compound; symmetry; system; functional; remark; result; measured
spinel cadmium chromium sulfide; -; 300 K; r²SCAN; -; "size of cubic forces relative to harmonic forces in per cent for classical thermal motion 16; Γ_4ph as a percentage of Γ_total for heat-carrying phonons 6; 100 × κC/(κP + κC) 3"; -
Ba3(AsO4)2 (barium arsenate); R-3m, No. 166; N substituting for O (N(O)), 18h position, fractional coordinates 0.16, 0.84, 0.57; r²SCAN with HSE06 band edges; -; "donor level (0/1+) above Ev 1.39 eV; donor ionization energy (0/1+) 4.89 eV; acceptor ionization energy (1−/0) 2.82 eV; acceptor level (1−/0) below Ec 3.46 eV"; -
TiPdGe on BP(110); -; -; r²SCAN; -; energy per unit interface area 1.61 J m-2; -
Sr2LaAu2; P4/mbm; -; r²SCAN; -; Fermi-level density of states 0.89 per eV per atom; -
Na2TbTmSe4; P2/m, No. 10; -; r²SCAN+rVV10; -; "mh* (∥ b) 0.52 m_e; mh* (∥ a) 0.52 m_e; out-of-plane hole effective mass (⊥ ab) 2.9 m_e"; -
CaBeSi2O6; C2/c, No. 15; -; HSE06; -; "calculated min. direct gap 6.88 eV; bandgap calculated with spin–orbit coupling (SOC) 6.83 eV"; -
BiAsO4 (bismuth arsenate); P2_1/m, No. 11; -; r²SCAN+rVV10; without LO-TO splitting; ω_max(Γ) 869 cm-1; -
YNb3S6 (10-11) surface; P6_3/mcm, No. 193; Nb termination above S, S, Nb, S and Y, from the bulk band edges; r²SCAN; -; surface ionization potential (IP) 3.85 eV; -
LaCoSiN; P4/nmm, No. 129; -; r²SCAN; -; "elastic constant C11 251 GPa; elastic constant C12 108 GPa; elastic constant C13 99.6 GPa; elastic constant C33 300 GPa; elastic constant C44 84.7 GPa; elastic constant C66 102 GPa"; -
rutile tin dioxide; -; -1% uniaxial strain parallel to [001]; PBEsol; without LO-TO splitting; ω_max(Γ) 735 cm-1; unstrained SnO2 (rutile, P42/mnm): highest zone-centre phonon = 776 cm⁻¹ (B2g Raman)
Sr8PtBi5; I-4, No. 82; neutral Sr vacancy (V(Sr)) (9-fold site), 28-atom supercell, referenced to the pure elements; r²SCAN+SOC; doubtful: it includes the strain energy of another functional's geometry; energy of formation 3.03 eV; -
In2Al; C2/c, No. 15; -; r²SCAN; -; bulk modulus K 50 GPa; -
La2Pt4Ga3Sn; P-4m2, No. 115; -; r²SCAN; -; resistivity × MFP, worst axis 37.0 ×10⁻¹⁶ Ω m²; -
LiRhAl2; Fm-3m, No. 225; -; r²SCAN; -; "L* (CIELAB colour) 72; a* 25; colour coordinate b* 10; CIELAB chroma 27"; -
LaIn; Pmma, No. 51; -; r²SCAN; -; resistivity × MFP, worst axis 52.1 ×10⁻¹⁶ Ω m²; -
C15 HfCo2; Fd-3m; -; r²SCAN; -; "absorptive part of the interband relative permittivity at 3 eV 20; absorptive part of the interband relative permittivity at 5 eV 6.9"; -
SrZnSi; P6_3/mmc, No. 194; -; r²SCAN; -; "PDOS(EF) of strontium 4d orbitals per eV per atom of Sr 0.37; PDOS(EF) of zinc 3d orbitals per eV per atom of Zn 0.009; PDOS(EF) of silicon 3p orbitals per eV per atom of Si 0.23"; -
NaDyS2; R-3m; at 600 K; r²SCAN; -; "50% thermal conductivity accumulation frequency 66 cm-1; 90% thermal conductivity accumulation frequency 122 cm-1"; -
wulfenite (PbMoO4); I41/a; -; r²SCANh; without LO-TO splitting; ω_max(Γ) 906 cm-1; highest zone-centre phonon = 876 cm⁻¹ (tetragonal wulfenite, powder, Raman spectroscopy)
La2RhAgBi4; P-4m2; -; r²SCAN+rVV10; -; DOS(EF) (with SOC) 0.69 per eV per atom; -
Ge38BiSb7I8; R3, No. 146; -; HSEsol; -; volume 23.5 Å3/atom; -
Ta; Im-3m; (110) surface; r²SCAN; -; WF 4.85 eV; work function = 4.8 eV (bcc, (110) face)
PtSe2 on Bi2Te2S; -; -; r²SCAN+rVV10 with HSE06 band edges; -; band offset CBM(PtSe2) − CBM(Bi2Te2S) 0.868 eV; -
Mn3Pd4Sn; I4/mmm, No. 139; -; r²SCAN; -; "volume-normalized absorption cross section of a small nanosphere in water (400–700 nm) 14 μm²/μm³; volume-normalized absorption cross section of a small nanosphere in water (700–1350 nm) 4.8 μm²/μm³"; -